Within r2SCAN+rVV10, monoclinic Ge3Se4 (C2/m) is found to have a density of 4.65 g/cm³, an energy above competing phases of 122 meV/atom, a cohesive energy of 3.43 eV/atom and a states at Fermi level of 0.03 per eV per atom.
Within HISS+SOC, LuGaSn2 (P4/nmm) is found to have a calculated band gap of 0.0 eV.
Within r2SCAN+rVV10, monoclinic Cd4AlPTe4 (Cm) is found to have a formation energy of -0.5 eV/atom.
triclinic C9H14N2O2S2 (P-1) was studied in r2SCAN+rVV10, where its energy above hull equals 191 meV/atom, its cohesive energy equals 4.46 eV/atom and its density equals 1.47 g/cm³.
Within r2SCAN+rVV10, orthorhombic Ag2CuI3 (Cmc21) is found to have an energy above hull of 25 meV/atom, a cohesive energy of 2.69 eV/atom, a density of 5.76 g/cm³ and a formation energy with spin-orbit coupling of -0.204 eV/atom.
orthorhombic FeCoB2 (Pmc21) was studied in DFT (PBEsol), where its volume equals 8 Å³/atom.
Within r2SCAN+rVV10 with HSE06 band edges, a substitutional F impurity at the Te site in hexagonal zinc telluride (ZnTe) (P63mc) (site 2b at 1/3 2/3 0.84, in the growth that favours it most) is found to have a formation energy with Fermi level at valence band top (charge +1) of 0.80 eV and a formation energy with Fermi level at valence band top (charge -1) of 3.23 eV.
SiS2 (Pna21) was studied in r2SCAN+D3(BJ), where its energy relative to the I-42d structure equals 25.97 meV/atom.
As measured, unstrained Y2SiO5 (C2/c) has an optical gap of 6.69 eV (8 K). X2-yttrium orthosilicate (-2% biaxial strain in the (001) plane) was studied in HSE06 hybrid DFT, where its calculated band gap equals 6.6 eV.
Sr2GaPaO6 (P21/c) was studied in r2SCAN meta-GGA, where its calculated least direct gap with spin-orbit coupling equals 3.38 eV.
When Pu2O3 (P-3m1) is measured, the volume is 15.21 Å³/atom (diffraction). Within LDA+U, A-type plutonium sesquioxide is found to have a volume of 14 Å³/atom.
orthorhombic Zn2TiON2 (Cmc21) was studied in r2SCAN shifted to the HSE06 gap, where its refractive index at long wavelengths equals 2.34, its electronic permittivity equals 5.45, its refractive index at 589 nm equals 2.43, its birefringence at long wavelengths equals 0.256, its birefringence at 589 nm equals 0.300 and its Abbe number equals 19.
tetragonal Y5ZnIn4 (P4/mmm) was studied in r2SCAN meta-GGA, where its field gradient Vzz (Zn) equals 3.23 ×10²¹ V/m², its field gradient's asymmetry (Zn) equals 0.00, its quadrupole coupling size (Zn) equals 9.54 MHz and its highest NQR line (Zn) equals 2.86 MHz.
cubic MgPd2Sb(210) surface (Fm-3m) was studied in r2SCAN meta-GGA (remark: perhaps lowered by a distortion), where its surface energy equals 0.9 J/m2.
Within r2SCAN with hybrid band edges, amorphous TaYO4 on GaN (remark: a learned potential made the glass; this method failed a lab check: barrier for electrons) is found to have an electron barrier of 1.625 eV.
cubic LaNi2(111) on a hexagonal Be(0001) substrate was studied in r2SCAN+rVV10, where its shortest distance across equals 2.20 Å.